* SnCuO2 (space group P4mm, no. 99), 2D slab, thickness of 3 layers: PBE+D3(BJ) cleavage energy 0.44 J/m²
* ordered Ta0.5Nb0.5 (space group Pm-3m, no. 221), lattice fixed to that of TaMo: GGA-PBE density of states within about 0.2 eV of the Fermi level 1.381 states/eV per atom, mean Fermi velocity 5.656 10⁵ m/s, Drude plasma energy (mean over directions) 9.589 eV, resistivity times mean free path, ρλ (mean over directions) 3.826 10⁻¹⁶ Ω m²
* ZrPtSe4 (space group P2/c, no. 13): r2SCAN+rVV10 density 7.01 g/cm³, energy above competing phases 82 meV/atom, cohesive energy 4.74 eV/atom
* ordered Sn0.2Si0.7Ge0.1 (space group Cm, no. 8): r²SCAN mean distance from Ge to its 4 nearest neighbours 2.426 Å, mean distance from Si to its 4 nearest neighbours 2.439 Å
* InF3 (space group R-3c, no. 167): GGA-PBEsol (remark: without LO-TO splitting) highest zone-center phonon 582 cm⁻¹
* CrCsCl3 (space group I4/mcm, no. 140): HSE06+D3 calculated band gap 2.98 eV
* MnNi2In (space group Fm-3m): GGA-PBE volume 13.9 Å³ per atom; vs lab value: volume 13.96 Å³/atom (diffraction)
* In3Te4 (space group R-3m, no. 166), P_Te center (3-fold site), 1-in-16 replacement: rVV10 substitution energy 0.96 eV
* RhLu3O6 (space group P21/c, no. 14): HSE calculated least direct gap 3.87 eV
* Al4PdNiO8 (space group F-43m, no. 216): revPBE density of states within about 0.4 eV of the Fermi level 0.412 states/eV per atom, spin polarisation near the Fermi level -16.74 %, largest spin moment on one atom 1.529 μB
* ordered Pd2Ga0.5Al2.5 (space group P-3m1, no. 164): r²SCAN volume 15.9 Å³ per atom
* Cd(OH)2·H2O (space group P21/m, no. 11): r2SCAN+rVV10 calculated band gap 2.97 eV